{"formula": "CaGe(BO3)2", "sg": "R-3", "xc": "r²SCAN", "vibrational entropy (50 K) [J/(mol K)]": 4, "vibrational entropy (100 K) [J/(mol K)]": 24, "vibrational entropy (200 K) [J/(mol K)]": 78, "vibrational entropy (298 K) [J/(mol K)]": 131, "vibrational entropy (600 K) [J/(mol K)]": 259, "vibrational entropy (1000 K) [J/(mol K)]": 372}
{"formula": "Zn4B6O12S", "sg": "I-43m", "xc": "r²SCAN", "vibrational entropy (50 K) [J/(mol K)]": 12, "vibrational entropy (100 K) [J/(mol K)]": 58, "vibrational entropy (200 K) [J/(mol K)]": 172, "vibrational entropy (298 K) [J/(mol K)]": 283, "vibrational entropy (600 K) [J/(mol K)]": 568, "vibrational entropy (1000 K) [J/(mol K)]": 828}
{"formula": "technetium(IV) chloride (TcCl4)", "sg": "Pbca", "xc": "r²SCAN+rVV10", "vibrational entropy (50 K) [J/(mol K)]": 21.5, "vibrational entropy (100 K) [J/(mol K)]": 58.0, "vibrational entropy (200 K) [J/(mol K)]": 119.0, "vibrational entropy (298 K) [J/(mol K)]": 162.5, "vibrational entropy (600 K) [J/(mol K)]": 245.5, "vibrational entropy (1000 K) [J/(mol K)]": 308.0}
{"formula": "CoSb2O6", "sg": "P-31m", "xc": "r²SCAN+U", "vibrational entropy (50 K) [J/(mol K)]": 8.1, "vibrational entropy (100 K) [J/(mol K)]": 35.1, "vibrational entropy (200 K) [J/(mol K)]": 98.1, "vibrational entropy (298 K) [J/(mol K)]": 155.7, "vibrational entropy (600 K) [J/(mol K)]": 286.2, "vibrational entropy (1000 K) [J/(mol K)]": 395.1}
{"formula": "C6H4LiNO3", "sg": "C2/c", "xc": "r²SCAN+rVV10", "vibrational entropy (50 K) [J/(mol K)]": 20, "vibrational entropy (100 K) [J/(mol K)]": 51, "vibrational entropy (200 K) [J/(mol K)]": 110, "vibrational entropy (298 K) [J/(mol K)]": 164, "vibrational entropy (600 K) [J/(mol K)]": 306, "vibrational entropy (1000 K) [J/(mol K)]": 448}
{"formula": "α-neodymium metaborate (NdB3O6)", "xc": "r²SCAN", "vibrational entropy (50 K) [J/(mol K)]": 7, "vibrational entropy (100 K) [J/(mol K)]": 31, "vibrational entropy (200 K) [J/(mol K)]": 85, "vibrational entropy (298 K) [J/(mol K)]": 134, "vibrational entropy (600 K) [J/(mol K)]": 255, "vibrational entropy (1000 K) [J/(mol K)]": 366}
{"formula": "ScCu2", "sg": "I4/mmm", "xc": "r²SCAN", "vibrational entropy (50 K) [J/(mol K)]": 9.6, "vibrational entropy (100 K) [J/(mol K)]": 34.2, "vibrational entropy (200 K) [J/(mol K)]": 74.4, "vibrational entropy (298 K) [J/(mol K)]": 102.0, "vibrational entropy (600 K) [J/(mol K)]": 152.7, "vibrational entropy (1000 K) [J/(mol K)]": 190.5}
{"formula": "Bi4GeTe6S", "sg": "P-3m1", "xc": "r²SCAN+rVV10", "vibrational entropy (50 K) [J/(mol K)]": 120, "vibrational entropy (100 K) [J/(mol K)]": 272, "vibrational entropy (200 K) [J/(mol K)]": 463, "vibrational entropy (298 K) [J/(mol K)]": 580, "vibrational entropy (600 K) [J/(mol K)]": 786, "vibrational entropy (1000 K) [J/(mol K)]": 938}
{"formula": "CsCl-type thallous iodide (TlI)", "experiment": "TlI (Cmcm): standard entropy 128 J/(mol K) (298.15 K, evaluated compilation)", "xc": "r²SCAN+rVV10", "vibrational entropy (50 K) [J/(mol K)]": 44.4, "vibrational entropy (100 K) [J/(mol K)]": 76.2, "vibrational entropy (200 K) [J/(mol K)]": 110.0, "vibrational entropy (298 K) [J/(mol K)]": 129.8, "vibrational entropy (600 K) [J/(mol K)]": 164.6, "vibrational entropy (1000 K) [J/(mol K)]": 190.0}
{"formula": "Cs3BP2", "sg": "C2/c", "xc": "r²SCAN+rVV10", "vibrational entropy (50 K) [J/(mol K)]": 65.4, "vibrational entropy (100 K) [J/(mol K)]": 130.8, "vibrational entropy (200 K) [J/(mol K)]": 211.8, "vibrational entropy (298 K) [J/(mol K)]": 264.0, "vibrational entropy (600 K) [J/(mol K)]": 361.2, "vibrational entropy (1000 K) [J/(mol K)]": 435.6}
{"formula": "SrCuSeF", "sg": "P4/nmm", "xc": "r²SCAN", "vibrational entropy (50 K) [J/(mol K)]": 20.8, "vibrational entropy (100 K) [J/(mol K)]": 56.4, "vibrational entropy (200 K) [J/(mol K)]": 111.2, "vibrational entropy (298 K) [J/(mol K)]": 148.0, "vibrational entropy (600 K) [J/(mol K)]": 215.6, "vibrational entropy (1000 K) [J/(mol K)]": 266.0}
{"formula": "aluminum oxide chloride (AlOCl)", "sg": "Pmmn", "experiment": "AlOCl (phase not stated): standard entropy 13 cal/(mol K) (298 K)", "xc": "r²SCAN+rVV10", "vibrational entropy (100 K) [J/(mol K)]": 11.1, "vibrational entropy (200 K) [J/(mol K)]": 33.0, "vibrational entropy (298 K) [J/(mol K)]": 53.1, "vibrational entropy (600 K) [J/(mol K)]": 97.5, "vibrational entropy (1000 K) [J/(mol K)]": 133.8}
{"formula": "CaV2(PO4)3", "sg": "C2", "xc": "r²SCAN+U", "vibrational entropy (50 K) [J/(mol K)]": 18, "vibrational entropy (100 K) [J/(mol K)]": 68, "vibrational entropy (200 K) [J/(mol K)]": 185, "vibrational entropy (298 K) [J/(mol K)]": 290, "vibrational entropy (600 K) [J/(mol K)]": 533, "vibrational entropy (1000 K) [J/(mol K)]": 742}
{"formula": "Ca2GeB2O7", "sg": "P-421m", "xc": "r²SCAN", "vibrational entropy (50 K) [J/(mol K)]": 5, "vibrational entropy (100 K) [J/(mol K)]": 30, "vibrational entropy (200 K) [J/(mol K)]": 102, "vibrational entropy (298 K) [J/(mol K)]": 168, "vibrational entropy (600 K) [J/(mol K)]": 329, "vibrational entropy (1000 K) [J/(mol K)]": 468}
{"formula": "LiSr2NH2", "sg": "Pnma", "xc": "r²SCAN", "vibrational entropy (50 K) [J/(mol K)]": 12.0, "vibrational entropy (100 K) [J/(mol K)]": 36.6, "vibrational entropy (200 K) [J/(mol K)]": 84.0, "vibrational entropy (298 K) [J/(mol K)]": 123.0, "vibrational entropy (600 K) [J/(mol K)]": 209.4, "vibrational entropy (1000 K) [J/(mol K)]": 281.4}
{"formula": "MgIn2(BO3)2", "sg": "P-1", "xc": "r²SCAN", "vibrational entropy (50 K) [J/(mol K)]": 15, "vibrational entropy (100 K) [J/(mol K)]": 53, "vibrational entropy (200 K) [J/(mol K)]": 131, "vibrational entropy (298 K) [J/(mol K)]": 197, "vibrational entropy (600 K) [J/(mol K)]": 346, "vibrational entropy (1000 K) [J/(mol K)]": 474}